First-principles data

## orthorhombic Ru3Ir2PdNi6 (Pmm2), same cell size and shape as Fe3Ir2PdNi6
HSEsol results
computed electronic band gap: 0.00 eV

## rhombohedral ordered SnSe0.6Te0.4 (R-3m), same cell size and shape as Ge5Se3Te2
PBEsol results
computed electronic band gap: 0.00 eV

## Ca4Ta2O9 (P63/m)
HSE06 results
computed electronic band gap: 6.16 eV

## MnAlSi (P4/nmm)
LDA results
computed electronic band gap: 0.00 eV

## orthorhombic MoCo2 (Cmcm), at p = 15 GPa
HISS+SOC results
computed electronic band gap: 0.00 eV

## Rh2CoAl, (11-20)-oriented slab, thickness ~8 Å, Ni replacing the outermost Al atoms
HSE12 results
computed electronic band gap: 0.00 eV

## C32H18F4 (P-1)
HSE06 results
computed electronic band gap: 2.58 eV

## PbxCa1−xSe (x = 0.756) (Fm-3m), random substitutional alloy
HSE06 results
computed electronic band gap: 1.55 eV

## Co5PtNi2 (I4/mmm)
PBEsol+DMFT results
computed electronic band gap: 0.00 eV

## K2Cl3F6 (P-1)
r²SCAN results
computed electronic band gap: 0.36 eV

## triclinic KNi(SeO4)2 (P-1)
r2SCAN+U results
computed electronic band gap: 0.78 eV

## monoclinic Sc3AsSe2 (C2/m)
HSE06 results
computed electronic band gap: 0.00 eV

## triclinic FeBr3 (P1)
HSE06 results
computed electronic band gap: 2.65 eV

## orthorhombic NaSc(SeO3)2 (Pnma)
rVV10 results
computed electronic band gap: 3.68 eV
measured: optical gap = 5.5 eV (298 K, UV-vis diffuse reflectance)

## Zr2GaSb3 (P-4m2)
OFR2 results
computed electronic band gap: 0.00 eV

## BiMg2FeO6 (R3)
r²SCAN results
computed electronic band gap: 1.23 eV

## triclinic RbSCl3 (P-1)
r2SCAN+rVV10 results
computed electronic band gap: 2.38 eV

## orthorhombic In5N2P2As (Imm2)
HSE06 results
computed electronic band gap: 0.29 eV

## PtSn2 (Pnnm)
LDA results
computed electronic band gap: 0.00 eV

## trigonal Mg3Hg2ZnSe6 (P3m1)
optB88-vdW results
remark: doubtful: the gap is so narrow that the bands may be crossed or inverted
computed electronic band gap: 0.14 eV

## orthorhombic Sr8Ti5Tc3O24 (Pmmm)
r2SCAN+U results
computed electronic band gap: 0.82 eV

## rhombohedral CdGa4As4S (R3m)
HSE06+D3 results
computed electronic band gap: 1.47 eV

## orthorhombic NbNi3P3 (Pmmn), spin-restricted
r2SCAN+rVV10 results
computed electronic band gap: 0.00 eV

## wurtzite MgTe (P63mc)
HSE06 results
computed electronic band gap: 3.29 eV
measured: band gap = 3.49 eV (β, wurtzite, direct)

## (010) orthorhombic TaW3Mo4 surface (Immm), 6.7 Å thick layer
HSE06 results
computed electronic band gap: 0.00 eV

## Cu5Au3Zn3 (Cm)
r²SCAN results
computed electronic band gap: 0.00 eV

## cubic LiGdNiSn (F-43m)
HSE06 results
computed electronic band gap: 0.56 eV

## cubic Bi12SnO20 (I23)
HSE06 results
computed electronic band gap: 3.51 eV
measured: band gap = 2.86 eV (powder, 295 K, diffuse reflectance)

## monoclinic Au2GeSe3 (Cc)
HSE06 results
computed electronic band gap: 1.47 eV

## tetragonal SrHg3Ga (I4mm), under uniaxial strain of +0.75% in the [100] direction
r²SCAN results
computed electronic band gap: 0.00 eV

## Be3ZnPo4 (Pmn21)
HSE06+D3 results
computed electronic band gap: 2.00 eV

## Pd3ScO6 (Cmmm)
HSE06 results
computed electronic band gap: 0.00 eV